BiNiO3 in R-3, No. 148 by DFT-HSE06 -> sizes of the largest moments within atomic spheres (Ni) 1.67 μB, sizes of the largest moments within atomic spheres (O) 0.19 μB; vs observed: BiNiO3 (P-1): ordered moment 1.76 μB (for Ni, 5 K, neutron powder diffraction)
rhombohedral Bi(0001)/anti-ThCr2Si2-type Gd2BiO2(101) interface, fit 3 by r²SCAN+rVV10 -> work of separation 0.542 J/m², shortest distance across 2.87 Å, contact potential 2.03 eV
AgFSrTe in P4/nmm, No. 129 by r²SCAN with spin–orbit coupling -> undoped Seebeck coefficient with scattering by density of states (900 K) -879 μV/K
tetragonal Ta2Se(001)/monoclinic In2Ge2O7(010) interface by r²SCAN+rVV10 (remark: this method failed a lab check: work of separation) -> work of separation 0.56 J/m²
Gd2B3C2 in Cmmm, -0.75% uniaxial strain along [001] by r²SCAN+SOC -> magnetic moment 2.04 μB per atom
IrRuScTa in F-43m, No. 216 by DFT-r2SCAN -> nearest neighbours (Sc–Ir) 2.76 Å, nearest neighbours (Sc–Ru) 2.76 Å, nearest neighbours (Ta–Ru) 2.76 Å
AuSbO3 in C2/m, C on O's site, site 8j at 0.13 0.19 0.33, in equilibrium with the phases into which the crystal would decompose by r²SCAN with HSE06 band edges (remark: further charges may be stable; The perfect crystal gains by a distortion that a defect or a carrier set off in another calculation, so it is probably unstable at 0 K, and these numbers are for the undistorted form) -> formation energy with Fermi level in mid gap 8.61 eV
HfMnAs2 in P-6m2 by DFT-r2SCAN -> field gradient Vzz (Hf) -10.8 ×10²¹ V/m², field gradient's asymmetry (Hf) 0.00, quadrupole coupling size (Hf) 883 MHz, highest NQR line (Hf) 189 MHz, field gradient Vzz (Mn) -0.89 ×10²¹ V/m², field gradient's asymmetry (Mn) 0.00
Nb6Ni16Ge7 in Fm-3m by DFT-r2SCAN -> plasma energy 1.9 eV, root mean square Fermi speed 0.16 ×10⁶ m/s, states of both spins at Fermi level 0.71 per eV per atom, electron phonon coupling lambda 0.34, transport electron phonon coupling 0.35, phonon energy below which half of the transport coupling lies 18 meV
beta-tungsten oxide (O29W10) by LAK -> spin moment of W 0.00 μB
Li2MnO4Ti in P4_122, No. 91 by r²SCANh -> calculated least direct gap 2.63 eV, density 3.96 g/cm³, energy above competing phases 39 meV/atom
CdRb2S4Zn2 in C2/m, No. 12 by DFT-HSE06 -> calculated least direct gap 3.01 eV, calculated band gap with spin-orbit coupling 3.01 eV
Pb2Mn2S3Te in Pm by DFT (LDA) (remark: not the ground state) -> largest spin moment on one atom 4.138 μB, hole mass (harmonic mean over directions) 0.353 m_e
CdGeI4 in C2/m, No. 12 by r²SCAN+rVV10 -> volume 35.9 Å³ per atom
Zr3Ir5 in Cmmm by DFT-r2SCAN -> mean Bader charge (Zr) 1.79 e, mean Bader charge (Ir) -1.07 e
GaAlN2 in R-3m, +2.25% uniaxial strain along [0001], other dimensions held by DFT-HSE06 -> calculated band gap 3.10 eV
Ba2Ga2MgP4 in C2/m, No. 12, barium antisite on the magnesium site (Ba_Mg) by r²SCAN with HSE06 band edges (remark: further charges may be stable) -> transition level above valence band (+2/0) 0.48 eV, transition level below conduction band (+2/0) 0.43 eV
Ba2Cu2F11Y in P3_2, No. 145 by r²SCAN+U -> energy above hull 50 meV/atom, density 5.10 g/cm³
Cu2KS4V in Ama2, No. 40, temp. 300 K by DFT-r2SCAN -> median free path (heat carriers) 3.4 nm, median speed (heat carriers) 1.7 km/s, median lifetime (heat carriers) 2.7 ps
CuSbSr in P-6m2, No. 187 by SCAN -> volume 25.9 Å³ per atom
K4Pr2S4Se3 in P2, No. 3 by an independent-particle absorption spectrum (r²SCAN+rVV10, shifted to HSE06's gap) (remark: 4f levels left out) -> calculated height of the onset of absorption above the band gap 0.28 eV, birefringence at 589 nm 0.886, refractive index at 589 nm 2.58
B2MgRh2 in Fddd, No. 70 by DFT-r2SCAN -> interband ε2 (3 eV) 12, interband ε2 (5 eV) 7.2
AgLaZn3 in Cmcm, No. 63 by DFT-r2SCAN -> elastic constant (C44) 31.8 GPa, elastic constant (C55) 19.6 GPa, elastic constant (C66) 15.9 GPa
NbPd9Sn2 in P4/mmm, No. 123 by DFT-r2SCAN -> electrons per atom (filled shells, Sn 5p) 2.5, band centre from the Fermi level (filled shells, Sn 5p) -4.51 eV